Compound	Space group	System	Theory	Remark	Result	experiment
ordered GaTe0.5Se0.5	Pmma	-	HSE06+D3	-	volume 26.3 Å³ per atom	-
Ag3CdF7	Cm	-	r²SCAN	-	nearest neighbours (Ag–F) 2.10 Å; nearest neighbours (Cd–F) 2.20 Å	-
TiTaSe4	C2/m	-	r2SCAN+rVV10	-	resistivity times mean free path along worst axis 165 ×10⁻¹⁶ Ω m²	-
FeB2	Pnma	-	r²SCAN	-	nearest neighbours (B–B) 1.73 Å; nearest neighbours (Fe–B) 2.01 Å	-
ordered GaAs0.8P0.2	P63/mmc	-	r2SCAN+rVV10	-	volume 22.3 Å³ per atom	-
YC2	C2/m	-	r²SCAN	-	volume 13.2 Å³ per atom	YC2 (I4/mmm): volume 13.95 Å³/atom (diffraction)
CuScZrS4	Imma	electron carriers	HSE06 + spin-orbit coupling	-	Seebeck coefficient at 900 K (doping 1e+18 per cm³) -349 μV/K; Seebeck coefficient at 900 K (doping 1e+19 per cm³) -307 μV/K; Seebeck coefficient at 900 K (doping 1e+20 per cm³) -152 μV/K	-
Cs4GeSe4	P42/nmc	-	r2SCAN+rVV10	-	field gradient Vzz (Cs) 5.37 ×10²¹ V/m²; field gradient's asymmetry (Cs) 0.91; quadrupole coupling size (Cs) 0.445 MHz; highest NQR line (Cs) 0.087 MHz; field gradient Vzz (Ge) 0.87 ×10²¹ V/m²; field gradient's asymmetry (Ge) 0.00	-
AgBiO2	P21/m	holes	r2SCAN + spin-orbit coupling	-	Seebeck coefficient at 300 K (doping 1e+18 per cm³) 627 μV/K; Seebeck coefficient at 300 K (doping 1e+19 per cm³) 430 μV/K; Seebeck coefficient at 300 K (doping 1e+20 per cm³) 242 μV/K; Seebeck coefficient at 300 K (doping 1e+21 per cm³) 104 μV/K	-
monoclinic HfO2	P21/c	aluminum-fluorine pair (Al_Hf–F_i)	HSE	Al_Hf–F_i(0) can rearrange into a lower defect; Al_Hf–F_i can rearrange into a lower defect; the host may rearrange around F_i(0); F_i can rearrange into a lower defect	binding energy (positive if they attract) (Al_Hf(0) + F_i(0) → Al_Hf–F_i(0)) 2.14 eV	-
CdB2SiO6	R-3	lattice fixed to that of CdB2GeO6	GGA-PBEsol	-	calculated smallest direct gap 3.910 eV	-
Ag2CdSiSeS3	Cm	holes	HSE06 + spin-orbit coupling	-	highest power factor over relaxation time (300 K) 11 ×10¹⁰ W/(m K² s); highest power factor over relaxation time (600 K) 24 ×10¹⁰ W/(m K² s); highest power factor over relaxation time (900 K) 35 ×10¹⁰ W/(m K² s)	-
gamma-Ni2SiO4 (2 1 0) surface	-	-	r2SCAN+U	may be polar	surface energy 1.86 J/m²	-
Sc0.65In0.35NbO4	P2/c	chemically disordered alloy	HSE	-	calculated band gap with spin-orbit coupling 5.04 eV	-
Y3ScAg2	P4/mmm	(101) surface, 10.2 Å film	HSE	-	density of states within about 0.2 eV of the Fermi level 0.767 states/eV per atom	-
Ba2InAlO5	P63/mmc	holes	HSE06 + spin-orbit coupling	-	Seebeck coefficient at 300 K (doping 1e+18 per cm³) 691 μV/K; Seebeck coefficient at 300 K (doping 1e+19 per cm³) 494 μV/K; Seebeck coefficient at 300 K (doping 1e+20 per cm³) 307 μV/K; Seebeck coefficient at 300 K (doping 1e+21 per cm³) 152 μV/K	-